Simulation summary

Task: estimate the DFT (PBE) result for YScGaN3 (space group P3m1) (-0.75% biaxial strain in the (0001) plane).
Answer: computed smallest direct gap 1.752 eV

Task: estimate the HSE06@PBE result for rock-salt NaBr (space group Fm-3m).
Answer: computed smallest direct gap 5.310 eV
As measured, it has a band gap of 7.4 eV.

Task: estimate the DFT-LDA result for ScAlGaN3 (space group P3m1).
Answer: computed smallest direct gap 1.905 eV

Q: What does GFN1-xTB (tight binding) give for MoSeS (space group P-6m2) ((0001) plane strained biaxially by +1.5%) (remark: doubtful: it relaxed to a cell whose proportions differ from the given one's by over 8%)?
A: The computed smallest direct gap is 0.817 eV.

Q: What does GW (G₀W₀@PBE) give for galena (PbS) (space group Fm-3m) (+3.6% biaxial strain in the (001) plane)?
A: The computed smallest direct gap is 0.914 eV.
As measured, unstrained PbS (rocksalt, Fm-3m) has a smallest direct gap of 0.41 eV (300 K).

Q: What does HSE06 hybrid DFT give for AlScN2 (space group P3m1) ((0001) plane strained biaxially by +1.2%)?
A: The computed smallest direct gap is 4.414 eV.

Q: What does GW (G₀W₀@PBE) give for 2H-ZnS (uniaxial strain ∥ [0001]: +2.4%)?
A: The computed smallest direct gap is 3.282 eV.
In experiments on unstrained ZnS (2H, P63mc), the band gap is 3.91 eV (2 K, gap at Gamma).

Q: What does DFT (PBEsol) give for CuPt-ordered InAlP2 (space group R3m)?
A: The computed smallest direct gap is 1.544 eV.
In the lab, Al0.5In0.5P (alloy, F-43m) shows a smallest direct gap of 2.69 eV (film, 5 K).

Task: estimate the PBE0@PBE result for Zr3Si3N8 (space group R3) (uniaxial strain ∥ [0001]: -0.5%).
Answer: computed smallest direct gap 4.473 eV

Task: estimate the DFT (PBEsol) result for Al2PSb (space group P-4m2) (uniaxial strain ∥ [100]: +1%).
Answer: computed smallest direct gap 0.496 eV

Task: estimate the HSE06@PBE result for PtHfSi (space group F-43m) ((001) plane strained biaxially by -1.2%).
Answer: computed smallest direct gap 2.686 eV

Q: What does HSE06 hybrid DFT give for TiSiC2 (space group P3m1)?
A: The computed smallest direct gap is 1.731 eV.